At the r²SCAN+rVV10 level, VF$_{5}$ (R3c) shows a mass density of 1.81 g/cc, a decomposition energy (negative if stable) of 28 meV/atom and a cohesion energy of 4.48 eV/atom.
At the DFT-r2SCAN level, LiPd$_{6}$As (I4/mmm) shows a V/N of 14.3 A^3/atom.
At the HSEsol level, Lu2Mg2Ga2HfGeO12 (Ibca) shows a computed direct band gap of 5.23 eV, a mass density of 7.18 g/cc and a decomposition energy (negative if stable) of 80 meV/atom.
At the MACE-MPA-0 (machine-learned potential) level, A15 W ((110) biaxial strain, ε = -1.2%) shows a strain energy of 5.188 meV/atom and a mean in-plane stress (negative in compression) of -4.414 GPa.
At the r²SCAN+U shifted to the HSE06 gap level, GaVO$_{3}$ (P2$_{1}$/m) shows a direct absorption edge (α = 1 μm⁻¹) of 3.52 eV, a computed absorption onset relative to the band gap of 0.11 eV, a direct absorption edge (α = 10 μm⁻¹) of 5.38 eV, a coefficient of direct absorption for 589 nm light of 0.00 per μm and an ideal solar cell efficiency η (thickness L = 0.5 μm, direct absorption) of 1.0 %.
According to DFT (LDA), Co2SnGe2 (P-3m1) has a V/N of 14.6 A^3/atom.
According to DFT-r2SCAN, La$_{2}$HfIr$_{4}$Si$_{3}$ (P-4m2) has a plasma frequency ω$_{p}$ of 3.19 eV, an rms band velocity at the Fermi level of 4.41 ×10⁵ m/s, an electrical resistivity times electron MFP of 22.0 ×10⁻¹⁶ Ω m², an ω$_{p}$,min of 2.41 eV, a ħω_p (max) of 3.52 eV and a resistivity × MFP along the best axis of 17.9 ×10⁻¹⁶ Ω m².
At the HSE06+SOC level, electrons in LaPtSbO6 (P312) shows an absolute Seebeck coefficient S(T = 600 K) at doping level N = 1e+18 cm⁻³ of -762 μV/K, an absolute Seebeck coefficient S(T = 600 K) at doping level N = 1e+19 cm⁻³ of -564 μV/K, an absolute Seebeck coefficient S(T = 600 K) at doping level N = 1e+20 cm⁻³ of -368 μV/K and an absolute Seebeck coefficient S(T = 600 K) at doping level N = 1e+21 cm⁻³ of -184 μV/K.
At the r²SCAN+rVV10 level, C$_{4}$H$_{6}$ClCuN$_{10}$ (P2/c) shows a distance between the nearest carbon and hydrogen atoms of 1.09 Å, a shortest N–N distance of 1.29 Å, a distance between the nearest carbon and nitrogen atoms of 1.34 Å, a distance between the nearest copper and nitrogen atoms of 1.94 Å and a distance between the nearest copper and chlorine atoms of 2.19 Å.
At the r²SCAN+rVV10 level, Cs$_{2}$TlErBr$_{6}$ (P2$_{1}$/c) (remark: 4f moments left out) shows a net magnetic moment μ of 0.00 μB/atom.
At the DFT-r2SCAN level, Li$_{2}$Cu$_{3}$(SeO$_{3}$)$_{2}$(SeO$_{4}$)$_{2}$ (C2/c) (for T = 600 K) shows a median mean free path of heat carriers of 12 nm, a v$_{median}$ of heat-carrying phonons of 2.0 km/s and a median lifetime of the phonons responsible for heat conduction of 5.6 ps.
At the SOGGA11 level, W$_{2}$GaP (P4mm) (constrained to the W$_{2}$SiP lattice) shows a frequency of the lowest Γ-point optical mode (negative values denote imaginary frequencies) of 121.9 1/cm.
According to DFT-r2SCAN, cubic TbRh3C (Pm-3m, no. 221) has a main component V$_{zz}$ of the EFG tensor at Tb of 0.00 ×10²¹ V/m², a main component V$_{zz}$ of the EFG tensor at Rh of 0.27 ×10²¹ V/m², an EFG asymmetry parameter η at the Rh site of 0.00 and a main component V$_{zz}$ of the EFG tensor at C of 0.00 ×10²¹ V/m².
According to DFT-HSE06, pyrochlore Ca$_{2}$Sb$_{2}$O$_{7}$ has a bulk modulus K at the HSE06 level of 166 GPa, a shear modulus (HSE06) of 106 GPa and a modulus of elasticity (HSE06) of 262 GPa. As measured, Ca2Sb2O7 (Imma) has a bulk modulus of 154.6 GPa (295 K, high-pressure X-ray diffraction to 9.23 GPa).
At the r²SCAN with HSE06 band edges level, F on O's site in wolframite-type ScTaO4 (P2/c) (site 4g at 0.24 0.12 0.59, in the growth that favours it most) shows a formation energy (E$_{F}$ = E$_{g}$/2) of -0.80 eV.
At the DFT-r2SCAN level, carlfriesite (CaTe$_{3}$O$_{8}$) shows a constant-volume specific heat (Cv, 298 K) of 0.414 J/g·K.